DFT results

* non-crystalline Ta2O5-Al2O3 (molar ratio 51:49): r2SCAN with HSE06's shift (remark: a learned potential made the glass) calculated Tauc gap 4.972 eV, refractive index at 633 nm 1.907
* CsGaCr2O8 [P-3m1]: r2SCAN meta-GGA distance to the next valence band 0.07 eV
* Ir3YbB2 [P6/mmm, hexagonal]: r2SCAN meta-GGA sizes of spin moments (with spin-orbit coupling, Yb) 0.24 μB
* Ta4PbO11 [R32, rhombohedral]: r2SCAN meta-GGA volume 13.0 Å³ per atom [experimental value: Ta4PbO11 (R3): volume = 12.94 Å³/atom (diffraction)]
* MnAgO4 [P21/c, monoclinic], Ag monovacancy (VAg): r2SCAN with HSE06 band edges transition level above valence band (0/-1) 0.18 eV, transition level below conduction band (0/-1) 1.26 eV
* Ga2In [I41/amd, tetragonal]: SCAN+rVV10 density of states within about 0.4 eV of the Fermi level 0.409 states/eV per atom
* MgRhGe [P4/nmm]: r2SCAN meta-GGA interband ε2 (3 eV) 7.9, interband ε2 (5 eV) 7.5
* rock-salt YN: QSGW calculated smallest direct gap 1.858 eV [experimental value: smallest direct gap = 1.45 eV (powder, optical absorption edge)]